Simulation summary

The Ga vacancy (VGa) in trigonal BaGaHSn [P3m1, #156] (at the chemical potentials of the host's decomposition phases) was studied in r²SCAN with HSE06 band edges (remark: further charges may be stable), where its formation energy with Fermi level at valence band top (charge 0) equals 2.49 eV, its formation energy with Fermi level at valence band top (charge -1) equals 2.60 eV, its formation energy with Fermi level at valence band top (charge -2) equals 2.83 eV and its formation energy with Fermi level at valence band top (charge -3) equals 3.46 eV.
Within DD-RSH-CAM, Sb vacancy in AlSnSbO6 [P-31c] is found to have a transition level above valence band (+3/+2) of 0.92 eV, a transition level below conduction band (+3/+2) of 4.06 eV, a transition level above valence band (+2/+1) of 2.86 eV, a transition level below conduction band (+2/+1) of 2.11 eV, a transition level above valence band (+1/0) of 3.25 eV and a transition level below conduction band (+1/0) of 1.73 eV.
Within r²SCAN, orthorhombic CuPdPt2 [Imma, #74] is found to have a field gradient Vzz (Pd) of 0.93 ×10²¹ V/m², a quadrupole coupling size (Pd) of 14.9 MHz, a highest NQR line (Pd) of 4.16 MHz, a field gradient Vzz (Cu) of -1.19 ×10²¹ V/m² and a field gradient's asymmetry (Cu) of 0.65.
Within HSE06+SOC, the In0.0625Ga0.9375P0.375Sb0.625/InP heterojunction on a (001) InP substrate is found to have a hole barrier from the first layer into the second of 0.824 eV, a theoretical first layer's gap of 0.857 eV and a theoretical second layer's gap of 1.384 eV.
Within PBEsol, an isolated sheet of GST124 (GeSb2Te4) (uniaxial strain ε_xx = +1%, x ∥ shortest lattice vector) is found to have an energy relative to the unstrained cell of 0.476 meV/atom and a uniaxial stress, positive in tension of 0.866 N/m.
cubic Ag3S4Ta [P-43m, #215] was studied in r²SCAN+rVV10, where its electron density of states mass equals 0.57 m_e, its effective density of conduction states at 300 K equals 1.1e+19 per cm³, its distance to the next conduction band equals 0.49 eV, its hole mass equals 0.83 m_e, its hole density of states mass equals 2.2 m_e and its effective density of valence states at 300 K equals 8.1e+19 per cm³.
orthorhombic magnesium silicon nitride [Pna21, #33] was studied in the RPA on the bulk modulus (on r²SCAN's orbitals), where its bulk modulus by the RPA equals 185 GPa. In experiments on it, the bulk modulus is 184 GPa (powder).
Within r²SCAN, orthorhombic AuBaGa2In [Imm2, #44] is found to have a width of hyperbolic range of 0.00 eV and a mean interband ε2 from 800 to 2500 nm of 27.
Within PBEsol+SOC, Ta3MoCo2Cu2 [P4mm] is found to have a density of states within about 0.2 eV of the Fermi level of 0.917 states/eV per atom, a largest spin moment on one atom of 0.693 μB and a largest orbital moment on one atom, in size of 0.067 μB.
orthorhombic Ce5Ir4 [Pnma, #62] was studied in r²SCAN, where its net spin moment (with spin-orbit coupling) equals 3.14 μB per formula unit.
hexagonal Au2In3La3 [P-62m, #189] was studied in r²SCAN, where its permittivity at 633 nm (ε1) equals -8.3 and its permittivity at 633 nm (ε2) equals 18.
Cs3Hg2CdBr9 [P-3m1] was studied in r²SCAN+rVV10, where its plasma frequency equals 0.62 eV, its rms Fermi velocity equals 3.23 ×10⁵ m/s, its resistivity times mean free path equals 569 ×10⁻¹⁶ Ω m², its lowest plasma frequency equals 0.61 eV, its highest plasma frequency equals 0.62 eV and its resistivity times mean free path along best axis equals 563 ×10⁻¹⁶ Ω m².
rhombohedral Cd2O6SbY [R3, #146] was studied in r²SCAN shifted to the HSE06 gap, where its refractive index at 589 nm (across c) equals 2.02 and its refractive index at 589 nm (along c) equals 1.98.
orthorhombic N2Sc2Zr [Immm, #71] was studied in r²SCAN, where its wavelength (dip in reflectance) equals 410 nm and its reflectance (dip in reflectance) equals 25 %.
Within r²SCAN+rVV10 shifted to the HSE06 gap, triclinic BrCl4U [P-1, #2] is found to have a refractive index at long wavelengths of 1.94, an electronic permittivity of 3.76, a refractive index at 589 nm of 2.02, a birefringence at long wavelengths of 0.081, a birefringence at 589 nm of 0.108 and an onset of direct absorption at 1 per μm of 3.19 eV.
Within r²SCAN, tetragonal Cr2LaP2 [I4/mmm, #139] is found to have a mean Bader basin volume (La) of 21.7 Å³, a mean Bader basin volume (Cr) of 12.0 Å³ and a mean Bader basin volume (P) of 22.4 Å³.
Ag2InAlTe4 [I-4] was studied in r²SCAN+SOC (remark: The undoped crystal's own electrons and holes change the coefficient by 10 μV/K or more up to 10¹⁸ per cm³ at 900 K, and the second set's often at heavier doping and lower temperature too. Those values hang on the gap, and on giving electrons and holes the same relaxation time. r2SCAN usually makes a gap too narrow. HSE06 gives these bands a gap of 1.32 eV), where its undoped Seebeck coefficient (a, 600 K) equals -530 μV/K, its undoped Seebeck coefficient (a, 900 K) equals -342 μV/K, its undoped Seebeck coefficient (c, 600 K) equals -487 μV/K and its undoped Seebeck coefficient (c, 900 K) equals -297 μV/K.
Within r²SCAN+SOC, tetragonal Al2AsBi [I-42d, #122] (remark: The undoped crystal's own electrons and holes change the coefficient by 10 μV/K or more up to 10¹⁸ per cm³ at 900 K, and the second set's often at heavier doping and lower temperature too. Those values hang on the gap, and on giving electrons and holes the same relaxation time. r2SCAN usually makes a gap too narrow. HSE06 gives these bands a gap of 1.08 eV) is found to have a undoped Seebeck coefficient (a, 600 K) of -362 μV/K, a undoped Seebeck coefficient (a, 900 K) of -259 μV/K, a undoped Seebeck coefficient (c, 600 K) of -70 μV/K and a undoped Seebeck coefficient (c, 900 K) of -44 μV/K.
Within r²SCAN with HSE06 band edges, Ca vacancy in Ca3Ti2O7 [Cmc21] (site 8b at 0.19 0.24 0.08) is found to have a unpaired electrons (charge +3) of 1, a unpaired electrons (charge +2) of 0.00, a unpaired electrons (charge +1) of 1, a unpaired electrons (charge 0) of 0.00 and a unpaired electrons (charge -2) of 0.00.
Within r²SCAN, monoclinic Ge3O8Sr2 [P21/c, #14] is found to have an energy above hull of 33 meV/atom, a cohesive energy of 5.25 eV/atom and a density of 4.37 g/cm³.
orthorhombic BiMg3Rh [Pmma, #51] was studied in r²SCAN, where its mean Bader charge (Mg) equals 1.47 e, its mean Bader charge (Rh) equals -3.00 e and its mean Bader charge (Bi) equals -1.40 e.
Within PET-OMat-S (machine-learned potential), Sr2Si3Ge [Pmm2] is found to have a formation energy of -0.35 eV per atom.
Within HSE06, orthorhombic gallium oxide (Ga2O3) [Cmc21, #36] is found to have a volume of 14.5 Å³ per atom. Measurements on Ga2O3 (C2/m) find a volume of 10.44 Å³/atom (273 K, diffraction).
Within r²SCAN, rhombohedral HfNPZn [R-3m, #166] is found to have an electrons per atom (filled shells, N 2p) of 4.1 and a band centre from the valence band top (filled shells, N 2p) of -4.27 eV.